Computed values

We ran PBEsol+DMFT on VTe3 (space group Cmcm) (at 2 GPa) and found that its electronic specific-heat coefficient γ is 5.824 mJ/(mol K²).
When FeRhCaGe2 (space group I-4m2) is calculated with PBEsol+DMFT, the electronic specific-heat coefficient γ is 13.745 mJ/(mol K²).
When GaFePdHf (space group I-4m2) is calculated with PBEsol+DMFT, the electronic specific-heat coefficient γ is 20.772 mJ/(mol K²).
We ran PBEsol+DMFT on MoSr2O4 (space group Fmmm) and found that its electronic specific-heat coefficient γ is 12.285 mJ/(mol K²). Measurements on MoSr2O4 (I4/mmm) find a Sommerfeld coefficient of 11.97 mJ/(mol K²) (below 10 K, by heat-pulse calorimetry, on a polycrystal).
We ran PBEsol+DMFT on a (010)-oriented AlNi5 surface (space group Pmmn) (11.1-Å-thick slab) and found that its electronic specific-heat coefficient γ is 54.402 mJ/(mol K²).
We ran PBEsol+DMFT on AgPt2V (space group P4/mmm) and found that its electronic specific-heat coefficient γ is 8.296 mJ/(mol K²).
When NiCoFeMn (space group P3m1) is calculated with PBEsol+DMFT, the electronic specific-heat coefficient γ is 19.984 mJ/(mol K²).
We ran PBEsol+DMFT on V6C3N (space group R3) (using the Ta6C3N cell parameters) and found that its electronic specific-heat coefficient γ is 41.14 mJ/(mol K²).
When a (0001) film of Cu4Co (film thickness ~10 Å, {111}-oriented with respect to the parent cubic axes, Ru in place of the outermost Cu) is calculated with PBEsol+DMFT, the electronic specific-heat coefficient γ is 30.495 mJ/(mol K²).
When RuNbTa2 (space group P4/mmm) (under biaxial strain of -0.75% in the (100) plane) is calculated with PBEsol+DMFT, the electronic specific-heat coefficient γ is 5.188 mJ/(mol K²).
When Cu9AgAl2Ni3 (space group Cm) is calculated with PBEsol+DMFT, the electronic specific-heat coefficient γ is 20.18 mJ/(mol K²).
We ran PBEsol+DMFT on NiHf3O (space group Cmcm) (using the Hf3NiN cell parameters) and found that its electronic specific-heat coefficient γ is 9.415 mJ/(mol K²).
When CuCoTi (space group I4mm) (pressurized to 5 GPa) is calculated with PBEsol+DMFT, the electronic specific-heat coefficient γ is 11.787 mJ/(mol K²).
When CuFe3 (space group P6_3/mmc) is calculated with PBEsol+DMFT, the electronic specific-heat coefficient γ is 122.84 mJ/(mol K²).
We ran PBEsol+DMFT on a (101)-oriented NiZr4P surface (space group P4/mcc) (6.1-Å-thick slab) and found that its electronic specific-heat coefficient γ is 16.242 mJ/(mol K²).
We ran PBEsol+DMFT on FeIrSe3 (space group Cmc21) and found that its electronic specific-heat coefficient γ is 7.710 mJ/(mol K²).
When Ga2PtAgTi2 (space group P-6m2) is calculated with PBEsol+DMFT, the electronic specific-heat coefficient γ is 15.414 mJ/(mol K²).
We ran PBEsol+DMFT on FeLaGe (space group P4/nmm) and found that its electronic specific-heat coefficient γ is 10.713 mJ/(mol K²).
When Ru2LaSb2 (space group I4/mmm) is calculated with PBEsol+DMFT, the electronic specific-heat coefficient γ is 7.745 mJ/(mol K²).
We ran PBEsol+DMFT on Sc2Rh4Zn2B (space group I4/mmm) and found that its electronic specific-heat coefficient γ is 8.865 mJ/(mol K²).
We ran PBEsol+DMFT on Au4Mo (space group C2/m) (under biaxial strain of -1% in the (010) plane) and found that its electronic specific-heat coefficient γ is 28.330 mJ/(mol K²).
We ran PBEsol+DMFT on CdMn8Ta3 (space group P3m1) and found that its electronic specific-heat coefficient γ is 43.01 mJ/(mol K²).
We ran PBEsol+DMFT on Nb4SiCN2 (space group Pmm2) and found that its electronic specific-heat coefficient γ is 7.456 mJ/(mol K²).
When CoPdAs (space group P4/nmm) is calculated with PBEsol+DMFT, the electronic specific-heat coefficient γ is 1.596 mJ/(mol K²).
When Co4NiIn5 (space group P4/mmm) is calculated with PBEsol+DMFT, the electronic specific-heat coefficient γ is 34.00 mJ/(mol K²).
We ran PBEsol+DMFT on GaCo5C2 (space group Immm) (under biaxial strain of +1% in the (001) plane) and found that its electronic specific-heat coefficient γ is 25.816 mJ/(mol K²).
We ran PBEsol+DMFT on WV4Zr (space group F-43m) (pressurized to 9 GPa) and found that its electronic specific-heat coefficient γ is 29.712 mJ/(mol K²).
When Ni2TaB4 (space group Immm) is calculated with PBEsol+DMFT, the electronic specific-heat coefficient γ is 6.846 mJ/(mol K²).
We ran PBEsol+DMFT on V2TaSi6 (space group C222) and found that its electronic specific-heat coefficient γ is 14.643 mJ/(mol K²).
When NiTi3S6 (space group R-3) (uniaxial strain ∥ [1-100]: +1.5%) is calculated with PBEsol+DMFT, the electronic specific-heat coefficient γ is 13.12 mJ/(mol K²). When unstrained Ni0.3333TiS2 (alloy) is measured, the Sommerfeld coefficient is 10 mJ/(mol K²).
We ran PBEsol+DMFT on hexagonal SnFe3 and found that its electronic specific-heat coefficient γ is 187.36 mJ/(mol K²).
We ran PBEsol+DMFT on AlRuNi2C (space group P4/mmm) and found that its electronic specific-heat coefficient γ is 6.595 mJ/(mol K²).